DFT results

| Crystal | Symmetry | System | Theory | Remark | Result | expt. |
|---|---|---|---|---|---|---|
| CsBa2(N3)5 | Pnma | - | DFT-r2SCAN | - | electron density of states mass 1.3 m_e; effective density of conduction states at 300 K 3.8e+19 per cm³; distance to the next conduction band 0.01 eV; hole mass 7.8 m_e; hole density of states mass 5.7 m_e; effective density of valence states at 300 K 3.4e+20 per cm³ | - |
| Zr5MnSb2 | I4/mcm | - | DFT-r2SCAN | - | field gradient Vzz (Mn) 0.89 ×10²¹ V/m²; field gradient's asymmetry (Mn) 0.00; quadrupole coupling size (Mn) 7.12 MHz; highest NQR line (Mn) 2.14 MHz; field gradient Vzz (Sb) 11.7 ×10²¹ V/m²; field gradient's asymmetry (Sb) 0.97 | - |
| Cu2Hg0.75Mn0.25SiSe4 | No. 31 | substitutionally disordered alloy | DFT-r2SCAN | - | volume 22.3 Å³ per atom | - |
| Na2DyIO6 | No. 14 | - | r2SCAN shifted to the HSE06 gap | - | refractive index at long wavelengths 1.79; electronic permittivity 3.22; refractive index at 589 nm 1.82; birefringence at long wavelengths 0.002; birefringence at 589 nm 0.003; Abbe number 44 | - |
| BaCN2 | Pnma | - | r2SCAN shifted to the HSE06 gap | - | refractive index at long wavelengths 1.82; electronic permittivity 3.30; refractive index at 589 nm 1.86; birefringence at long wavelengths 0.412; birefringence at 589 nm 0.453; Abbe number 29 | - |
| ZrGe(110) [Pnma]/MgGeAs2(110) [I-42d] contact | - | - | r2SCAN+rVV10 with HSE06 band edges | this method failed a lab check: a barrier's change between two metals on one substrate | electron barrier 0.76 eV; hole barrier 0.75 eV | - |
| RbLiPb2Br6 | No. 146 | - | r2SCAN shifted to the HSE06 gap + spin-orbit coupling | - | refractive index at long wavelengths 2.09; electronic permittivity 4.35; refractive index at 589 nm 2.25; birefringence at long wavelengths 0.004; birefringence at 589 nm 0.000; onset of direct absorption at 1 per μm 2.54 eV | - |
| CdAlBiTe | No. 160 | neutral point defect V_Bi, Bi-rich | r2SCAN+rVV10 | ends as Cd on Bi's site beside a vacancy of Cd | unrelaxed formation energy 3.58 eV; change of net moment 1 μB | - |
| Zr2VMn3 | No. 194 | - | DFT-r2SCAN | - | field gradient Vzz (Zr) -1.12 ×10²¹ V/m²; field gradient's asymmetry (Zr) 0.00; quadrupole coupling size (Zr) 4.76 MHz; highest NQR line (Zr) 1.43 MHz; field gradient Vzz (V) -0.22 ×10²¹ V/m²; field gradient's asymmetry (V) 0.00 | - |
| ScW2Mo8 | No. 12 | - | DFT-r2SCAN | - | volume 16.0 Å³ per atom | - |
| La3Ir2PdSn3 | No. 189 | - | DFT-r2SCAN | - | states at the Fermi level 0.41 per eV per atom | - |
| orthorhombic perovskite SrPbO3 | - | - | rVV10 | - | energy of formation -1.91 eV per atom | formation enthalpy -949.4 kJ/mol (powder, 298.15 K, isoperibol solution calorimetry in 6M HCl) |